Simulation summary

DFT (r2SCAN) run on hexagonal SrMgRh [P-62m, no. 189] finished: interband ε2 (3 eV) = 11, interband ε2 (5 eV) = 3.3
DFT (r2SCAN) run on tetragonal Sr2MnPt3As4 [P-4m2, no. 115] finished: formation energy = -0.87 eV per atom
DFT (r2SCAN) run on antifluorite lithium oxide finished: volume = 8.0 Å³ per atom [measured: volume = 8.22 Å³/atom (diffraction)]
DFT (r2SCAN) run on tetragonal Cu3Ag [P4/nmm, no. 129] finished: resistivity times mean free path along worst axis = 8.55 ×10⁻¹⁶ Ω m²
r2SCAN and r2SCAN+rVV10 run on monoclinic NH4BAsO4F [Cc, no. 9] finished: electronic permittivity = 2.52, ionic permittivity = 2.99, refractive index = 1.59, birefringence = 0.036, reflectance below the gap = 0.052, electronic polarisability = 8.92 Å³ per formula unit
r2SCAN with HSE06 band edges run on monoclinic InAl3N4 [Cm, no. 8], aluminum-on-indium antisite defect, chemical potential limit: equilibrium with host decomposition phases (remark: Its formation energy is below zero at every Fermi level, so either the crystal takes up this defect in bulk, or a competing phase that would limit it isn't listed) finished: formation energy with Fermi level in mid gap = -0.70 eV
DFT (r2SCAN) run on NaZnAs [P63/mmc] finished: mean electron effective mass = 0.09 electron masses
DFT (r2SCAN) run on tetragonal Li2In5 [P4/mbm, no. 127] finished: formation energy = -0.21 eV per atom
DFT (r2SCAN) run on orthorhombic CsO2Cl [Cmcm, no. 63] finished: hole mass (harmonic mean over directions) = 2.112 m_e
r2SCAN+rVV10 run on orthorhombic Tl2CeSbS4 [Imma, no. 74] finished: energy above hull = 49 meV/atom, cohesive energy = 4.02 eV/atom, density = 6.24 g/cm³, formation energy with spin-orbit coupling = -0.963 eV/atom
Boltzmann equation in the hybrid HSE06 run on tetragonal beryllium phosphorus nitride [I-42d, no. 122], temperature: 300 finished: mean lattice thermal conductivity at 300 K by the Boltzmann equation in HSE06 = 160.25 W/(m K), lattice thermal conductivity in HSE06 at 300 K in the worst direction = 158.9 W/(m K), ratio of the best direction's lattice thermal conductivity to the worst's at 300 K by the Boltzmann equation in HSE06 = 1.03, mean width of the phonons, as a share of their frequency, at 300 K by the Boltzmann equation in HSE06 = 0.20 %, share of the lattice thermal conductivity that is tunnelling between modes at 300 K by the Boltzmann equation in HSE06 = 0.00 %
DFT (r2SCAN) run on monoclinic Ca2YAgS4 [P2/m, no. 10] finished: mean on site force constant (Ag) = 12 N/m, mean on site force constant (Ca) = 90 N/m, mean on site force constant (Y) = 120 N/m, mean on site force constant (S) = 93 N/m